First-principles data

trigonal lithium hexafluorozirconate / vdW-DF3-opt2 / formation energy -3.58 eV/atom
Na4NpTa3N8 (space group R-3m) / r²SCAN / electrons per atom (filled shells, N 2p) 4.1 / band centre from the Fermi level (filled shells, N 2p) -3.80 eV
Fm-3m Cu(110)/I-42d CuBSe2(110) interface / r2SCAN+rVV10 with HSE06 band edges (remark: this method failed a lab check: a barrier's change between two metals on one substrate) / electron barrier 1.64 eV / hole barrier 0.708 eV
lutetium oxide (space group C2/m) / r2SCAN0 / computed band gap 6.63 eV; vs experiment: Lu2O3 (Ia-3): band gap 5.79 eV (optical spectra)
Ba2GeSe (space group Cmcm) / r2SCAN+rVV10 / absorption of a small sphere in water (400 to 700 nm) 11 μm²/μm³ / absorption of a small sphere in water (700 to 1350 nm) 4.6 μm²/μm³
MgPb4SSe4 (space group I4/m), biaxially strained by +0.5% in the (001) plane / PET-OMAD-S (machine-learned potential) / volume 26.6 Å³/atom
zinc-blende aluminum antimonide(1 1 0) slab / band alignment in G0W0 (on r2SCAN's bands) / surface ionisation energy by G0W0 5.70 eV / surface electron affinity by G0W0 at the most stable face 3.72 eV; vs experiment: surface ionisation energy 5.22 eV ((110) face), surface electron affinity 3.65 eV (single crystal, (110) face, photoelectric threshold minus gap)
Mg2SnSiAs4 (space group I-4), point defect V_Sn / HSE (remark: further charges may be stable) / transition level above valence band (+2/+1) 0.60 eV / transition level below conduction band (+2/+1) 1.29 eV / transition level above valence band (+1/0) 0.73 eV / transition level below conduction band (+1/0) 1.16 eV / transition level above valence band (0/-3) 1.63 eV / transition level below conduction band (0/-3) 0.26 eV
Ba2CaCu2ZnO6 (space group P4/mmm) / r2SCAN+U / formation energy -2.05 eV/atom
RbSiH5 (space group Ima2) / r²SCAN / electron mass (along c) 0.46 m_e / electron mass (along a) 0.46 m_e / electron mass (along b) 0.59 m_e
BeCd3Te4 (space group Amm2) / r²SCAN / volume 31.8 Å³/atom
Nb2WMn (space group Fm-3m) / r²SCAN / states at the Fermi level per eV per atom of its element (Nb 4d) 0.51 / states at the Fermi level per eV per atom of its element (W 5d) 0.36 / states at the Fermi level per eV per atom of its element (Mn 3d) 0.70
GeHfO3 (space group Pm-3m) / rev-vdW-DF2+U / median energy of the optical transitions 4.435 eV
Ba8RhAu2Ga (space group Cmmm) / r²SCAN / unscreened plasma energy of free electrons 1.79 eV / least unscreened plasma energy over polarisations 1.58 eV / lowest plasmon 7.62 eV / plasmonic quality −ε1/ε2 at 633 nm 0.63 / sunlight absorbed by an opaque piece 46 % / daylight through a 10 nm film 49 %
BaCaPdZn (space group R3m) / r2SCAN+rVV10 / formation energy -0.42 eV/atom
brookite TiO2 (space group Pbca) / GGA-PBEsol / mean electron effective mass 1.42 m_e; vs experiment: TiO2 (anatase, I41/amd): electron mass 1 m_e (single crystal)
Cs2MgSnS4 (space group I-4) / r2SCAN+rVV10 / computed band gap 3.05 eV
Ba2MnPuO6 (space group Fm-3m) / r2SCAN+U / field gradient Vzz (Ba) 0.37 ×10²¹ V/m² / field gradient's asymmetry (Ba) 0.82 / quadrupole coupling size (Ba) 2.10 MHz / highest NQR line (Ba) 1.16 MHz / field gradient Vzz (Mn) -0.31 ×10²¹ V/m² / field gradient's asymmetry (Mn) 0.40
HgGeS (space group Pmmn) / PET-OMAD-S+D3(BJ) (machine-learned potential) / volume 20.5 Å³/atom
Sr3MgSiN4 (space group Pnna) / r²SCAN / electronic permittivity 5.10 / ionic permittivity 10.3 / refractive index 2.26 / birefringence 0.034 / reflectance below the gap 0.149 / electronic polarisability 19.7 Å³ per formula unit
Imma Zn2SnO4(010) [spinel (110)] grown on Fm-3m Li2Se(110) / r2SCAN+rVV10 with HSE06 band edges / valence offset (film less substrate) -1.27 eV / conduction offset (film less substrate) -2.13 eV
Fm-3m SrSe(100) grown on Fm-3m PbTe(100), lattice match 2 / r2SCAN+rVV10 with HSE06 band edges / valence offset (film less substrate) -0.889 eV / conduction offset (film less substrate) 1.67 eV
tantalum oxyphosphate (space group P212121) / r²SCAN / formation energy -2.82 eV/atom
BaV8O16 (space group P-1), double counting: fixed, bands: pbesol, kelvin: 600 / PBEsol+DMFT at 600 K with a fixed double counting / magnetic ions' share of the states at the poorer edge of the gap by DMFT, taken as 0 if there is no gap or a wide band sets it 0.00 %
CaCrF5 (space group P212121) / r2SCAN+U / mean Bader charge (Ca) 1.72 e / mean Bader charge (Cr) 2.06 e / mean Bader charge (F) -0.76 e
TaI2Cl2 (space group Immm), point defect V_I, 4j site at (0.5, 0, 0.19), in equilibrium with the host's decomposition products / r2SCAN+rVV10 with HSE06 band edges (remark: further charges may be stable) / formation energy with Fermi level at valence band top (charge +1) 0.29 eV / formation energy with Fermi level at valence band top (charge 0) 1.81 eV
CeCu2NpO2S2 (space group P4mm) / r²SCAN / field gradient Vzz (Cu) 0.67 ×10²¹ V/m² / field gradient's asymmetry (Cu) 0.35 / quadrupole coupling size (Cu) 3.56 MHz / highest NQR line (Cu) 1.82 MHz / field gradient Vzz (O) 0.85 ×10²¹ V/m² / field gradient's asymmetry (O) 0.46
rock-salt zirconium nitride (space group Fm-3m) / vdW-DF3-opt2 / bulk modulus 262 GPa; vs experiment: bulk modulus 248 GPa
C8H18N2NiP2S2 (space group P21/c) / r2SCAN+rVV10 / distance to the next valence band 0.00 eV
hexagonal perovskite Ba5Ta4O15, vanadium at the Ta position, 2c site (0, 0, 0.31) / r2SCAN with HSE06 band edges / emission width at 300 K (electron capture at charge +3) 0.76 eV
Mg2CdTeSe2(1 0 0) slab (space group Cmc21), CdTe termination above MgSe, from the bulk band edges / r2SCAN+rVV10 / surface electron affinity 3.86 eV
Ca2Mg3Ga2 (space group C2/m) / r²SCAN / mean Bader charge (Ca) 1.31 e / mean Bader charge (Mg) 0.94 e / mean Bader charge (Ga) -2.73 e